{"compound": "RbAgPa₂Se₆", "space_group": "P3̄1m, #162", "method": "r2SCAN+rVV10", "E_form [eV/atom]": -1.3}
{"compound": "CdNiF₆", "space_group": "R3̄, #148", "method": "r2SCAN+U", "E_form [eV/atom]": -1.9}
{"compound": "TiNbCN", "space_group": "I41md", "method": "DFT-LDA", "E_form [eV/atom]": -1.3}
{"compound": "Hg2Nb2O7", "space_group": "Fd-3m", "method": "r2SCAN meta-GGA", "E_form [eV/atom]": -2.0}
{"compound": "TbAgIn", "space_group": "P6₃/mmc, #194", "method": "r2SCAN meta-GGA", "E_form [eV/atom]": -0.5}
{"compound": "LiCuS", "space_group": "R3̄m, #166", "method": "HSE06 hybrid DFT", "E_form [eV/atom]": -0.9}
{"compound": "Cs₂AgNbTe₄", "space_group": "Fddd, #70", "method": "r2SCAN+rVV10", "E_form [eV/atom]": -0.8}
{"compound": "Na2PbCl4", "space_group": "P4/mmm", "method": "r2SCAN+rVV10", "E_form [eV/atom]": -1.7}
{"compound": "V₃GaC₂", "space_group": "P6₃/mmc, #194", "method": "r2SCAN meta-GGA", "E_form [eV/atom]": -0.6}
{"compound": "KWSbO₆", "space_group": "P1, #1", "method": "r2SCAN meta-GGA", "E_form [eV/atom]": -2.0}
{"compound": "tin tetrahydride (SnH₄)", "space_group": "I4/mmm, #139", "method": "rev-vdW-DF2", "E_form [eV/atom]": 0.4}
{"compound": "KCl₄", "space_group": "I4₁/amd, #141", "method": "r2SCAN+rVV10", "E_form [eV/atom]": -0.9}
{"compound": "RaCu₆Sn₂", "space_group": "P4/mmm, #123", "method": "r2SCAN meta-GGA", "E_form [eV/atom]": -0.1}
{"compound": "HfV₃O₈", "space_group": "Pmmm, #47", "method": "GGA-PBEsol", "E_form [eV/atom]": -2.7}
{"compound": "LuB₂C₂", "space_group": "P4/mbm, #127", "method": "r2SCAN meta-GGA", "E_form [eV/atom]": -0.5}
{"compound": "γ-BWO", "method": "r2SCAN meta-GGA", "E_form [eV/atom]": -1.8, "expt.": "formation enthalpy -1441 kJ/mol (oxide-melt solution calorimetry)"}
{"compound": "Co5H3", "space_group": "C2/m", "method": "r2SCAN meta-GGA", "E_form [eV/atom]": 0.1}
{"compound": "Li₇Lu₂Ir₃", "space_group": "P4/mmm, #123", "method": "r2SCAN meta-GGA", "E_form [eV/atom]": -0.3}
{"compound": "Nb₂WCN₂", "space_group": "Ima2, #46", "method": "GGA-PBE", "E_form [eV/atom]": -0.8}
{"compound": "K₂MnCl₅", "space_group": "P4/mmm, #123", "method": "r2SCANh", "E_form [eV/atom]": -1.8}
{"compound": "CuIrS4", "space_group": "P21/c", "method": "r2SCAN+rVV10", "E_form [eV/atom]": -0.4}
{"compound": "LiCuAu₂", "space_group": "P4/mmm, #123", "method": "r2SCAN meta-GGA", "E_form [eV/atom]": -0.3}
{"compound": "cadmium telluromolybdate (CdMoTeO₆)", "space_group": "P4̄2₁m, #113", "method": "r2SCAN+D4", "E_form [eV/atom]": -1.7}
{"compound": "sodium yttrium double carbonate (NaY(CO₃)₂)", "space_group": "Pmc2₁, #26", "method": "r2SCAN meta-GGA", "E_form [eV/atom]": -2.3}
{"compound": "ScAlN₂", "space_group": "P4/nmm, #129", "method": "AM05", "remark": "doubtful: it includes the strain energy of another functional's geometry", "E_form [eV/atom]": -1.7}
{"compound": "CrB-type zirconium monosilicide", "method": "GGA-PBE", "E_form [eV/atom]": -0.9, "expt.": "ZrSi (phase not stated): formation enthalpy -0.802 eV/atom (298 K)"}
{"compound": "Li₂MgO₂", "space_group": "P3̄m1, #164", "method": "BEEF-vdW", "E_form [eV/atom]": -2.2}
{"compound": "NaCuSe", "space_group": "P4/nmm", "method": "r2SCAN+rVV10", "E_form [eV/atom]": -0.7}
{"compound": "MgMn₂Te₃", "space_group": "P6₃/mcm, #193", "method": "r2SCAN+rVV10", "E_form [eV/atom]": -0.7}
{"compound": "beta-potassium bismuth disulfide", "method": "WC", "remark": "doubtful: it includes the strain energy of another functional's geometry", "E_form [eV/atom]": -0.8}
{"compound": "FrCaI₃", "space_group": "Cmcm, #63", "method": "r2SCAN+rVV10", "E_form [eV/atom]": -1.8}
{"compound": "lutetium(III) chloride (LuCl₃)", "space_group": "P6₃/m, #176", "system": "ISPIN = 1", "method": "r2SCAN+rVV10", "E_form [eV/atom]": -2.6, "expt.": "LuCl3 (C2/m): formation enthalpy -227.8 kcal/mol (298 K, solution calorimetry)"}